Calculated properties

AlB2-type zirconium diboride (P6/mmm); B3LYP; isotropic shear modulus: 231 GPa; isotropic Young's modulus: 523 GPa; isotropic Poisson's ratio: 0.134; elastic constant C11: 565 GPa; elastic constant C12: 60.6 GPa; elastic constant C13: 114 GPa [experimental value: shear modulus 220 GPa (ceramic), Young's modulus 489 GPa, Poisson's ratio 0.15 (hexagonal), C11 568 GPa (hexagonal), C12 56.9 GPa (single crystal, 300 K), C13 120.5 GPa (single crystal, 300 K)]
K2Hg(CN)4 (Fd-3m); r²SCAN+D3; isotropic shear modulus: 2.24 GPa; isotropic Young's modulus: 6.46 GPa; isotropic Poisson's ratio: 0.441; elastic constant C11: 22.8 GPa; elastic constant C12: 15.9 GPa; elastic constant C13: 15.9 GPa
antifluorite magnesium stannide (Fm-3m); r²SCAN+rVV10; isotropic shear modulus: 36.9 GPa; isotropic Young's modulus: 87.8 GPa; isotropic Poisson's ratio: 0.190; elastic constant C11: 89.7 GPa; elastic constant C12: 25.8 GPa; elastic constant C13: 25.8 GPa [experimental value: shear modulus 34.2 GPa (single crystal, isotropic average of measured single-crystal elastic constants), C11 82 GPa, C12 20.8 GPa (300 K)]
wurtzite cadmium sulfide; LAK; isotropic shear modulus: 17.8 GPa; isotropic Young's modulus: 48.4 GPa; isotropic Poisson's ratio: 0.360; elastic constant C11: 80.2 GPa; elastic constant C12: 47.3 GPa; elastic constant C13: 43.8 GPa [experimental value: shear modulus 15 GPa (hexagonal, 293 K, polycrystal average from single-crystal data), Young's modulus 42 GPa, Poisson's ratio 0.38 (hexagonal, 293 K, polycrystal average from single-crystal data), C11 90.7 GPa, C12 54.6 GPa (hexagonal, single crystal, 298 K), C13 51 GPa]
cubic LiIn (Fd-3m); r2SCAN; isotropic shear modulus: 19.8 GPa; isotropic Young's modulus: 50.9 GPa; isotropic Poisson's ratio: 0.285; elastic constant C11: 49.3 GPa; elastic constant C12: 34.6 GPa; elastic constant C13: 34.6 GPa [experimental value: C11 56 GPa, C12 41.69 GPa (single crystal, 293 K, ultrasonic)]
delta-hafnium nitride; BLYP; isotropic shear modulus: 138 GPa; isotropic Young's modulus: 348 GPa; isotropic Poisson's ratio: 0.265; elastic constant C11: 512 GPa; elastic constant C12: 114 GPa; elastic constant C13: 114 GPa [experimental value: shear modulus 202 GPa (cubic), Young's modulus 411 GPa (rock salt), Poisson's ratio 0.25 (cubic), C11 679 GPa (295 K, neutron scattering), C12 119 GPa (295 K, neutron scattering)]
strontianite (SrCO3) (Pnma); vdW-DF2; isotropic shear modulus: 29.7 GPa; isotropic Young's modulus: 76.4 GPa; isotropic Poisson's ratio: 0.288; elastic constant C11: 75.5 GPa; elastic constant C12: 32.3 GPa; elastic constant C13: 40.5 GPa [experimental value: shear modulus 32 GPa (strontianite (aragonite type), single crystal, 298 K, aggregate from single-crystal stiffnesses, Brillouin spectroscopy)]